Simulation summary

r2SCAN and r2SCAN+rVV10 run on SnGeS2 (space group Pmn21) finished: static permittivity = 24.1
r2SCAN run on Te2O5 (space group P21) finished: static permittivity = 14.0
r2SCAN run on RbScSe2O6 (space group P63mc) finished: static permittivity = 9.7
PBEsol run on bixbyite In2O3 (space group Ia-3), +2.4% biaxial strain in the (001) plane, other dimensions held (remark: doubtful) finished: static permittivity = 12.8
r2SCAN run on tantalum dioxybromide (TaO2Br) (space group Im-3) finished: static permittivity = 12.3
PBEsol run on LaLuO3 (space group Pnma), +1% biaxial strain in the (001) plane finished: static permittivity = 34.8 [experimental value: unstrained LaLuO3 (perovskite, Pnma): static permittivity 22 (single crystal)]
PBEsol run on NaTlS (space group P3m1) finished: static permittivity = 12.0
r2SCAN run on cadmium cyanamide (CdCN2) (space group R-3m), +2.4% shear strain between [11-20] and [1-100] finished: static permittivity = 11.1
HSE06+D3 run on dilithium molybdate (Li2MoO4) (space group R-3) finished: static permittivity = 5.2 [experimental value: static permittivity 5.5 (ceramic, microwave frequency)]
PBEsol run on zinc blende beryllium selenide (space group F-43m), at 10 GPa finished: static permittivity = 7.4
r2SCAN run on Al3ScC3 (space group P63/mmc) finished: static permittivity = 133.0
r2SCAN run on ZnCu2SiTeSe3 (space group Cm) finished: static permittivity = 11.4
PBEsol run on K2SeS (space group P63mc), +4.5% biaxial strain in the (0001) plane, other dimensions held (remark: doubtful) finished: static permittivity = 8.9
r2SCAN and r2SCAN+rVV10 run on CsTaI6 (space group C2/c) finished: static permittivity = 12.2
PBEsol run on YLiOS (space group P4/nmm) finished: static permittivity = 20.9
PBEsol run on X2-YSO finished: static permittivity = 11.6 [experimental value: static permittivity 9.8 (least principal value, infrared generalized ellipsometry)]
r2SCANh run on Sn3GeS4 (space group R3) finished: static permittivity = 14.8
r2SCAN+U and HSE06 run on strontium molybdate(IV) (SrMoO3) (space group P-1) finished: static permittivity = 24.8
PBEsol run on Pd2Rb3CsSe4 (space group Cm) finished: static permittivity = 10.2
PBEsol run on foordite (tin niobate), -4.5% biaxial strain in the (001) plane, other dimensions held finished: static permittivity = 48.5
r2SCAN+D4 run on cubic barium fluoride (space group Fm-3m) finished: static permittivity = 7.6 [experimental value: static permittivity 7.36 (at 300 K, by the method of substitution, on single crystals)]
r2SCAN run on Hg2Ag2P2Se3S5 (space group P1) finished: static permittivity = 13.4
r2SCAN run on Ca4SiN4 (space group P21/c) finished: static permittivity = 15.0
r2SCAN+U and HSE06 run on CoSiF6 (space group R-3) finished: static permittivity = 4.9
r2SCAN+D3(BJ) run on C12H16ZnN2S8 (space group C2/m) finished: static permittivity = 5.8
HSE06 run on BaLaAlO4 (space group P212121) finished: static permittivity = 20.1
r2SCAN run on Li2C2 (space group Immm) finished: static permittivity = 6.1
r2SCAN+D3(BJ)-ATM run on CdBi2HfO6 (space group R3), on the lattice of MgBi2HfO6 finished: static permittivity = 31.9
PBEsol run on barium yttrium tantalate (Ba2YTaO6) (space group C2/m) finished: static permittivity = 37.0 [experimental value: Ba2YTaO6 (Fm-3m): static permittivity 37.3 (ceramic, microwave frequency)]
r2SCAN+U and HSE06 run on GeVO4 (space group I41md) finished: static permittivity = 36.4
r2SCAN run on Mg2Si2As3P (space group C2) finished: static permittivity = 10.7
r2SCAN run on GaAl3S3Se3 (space group R3) finished: static permittivity = 18.6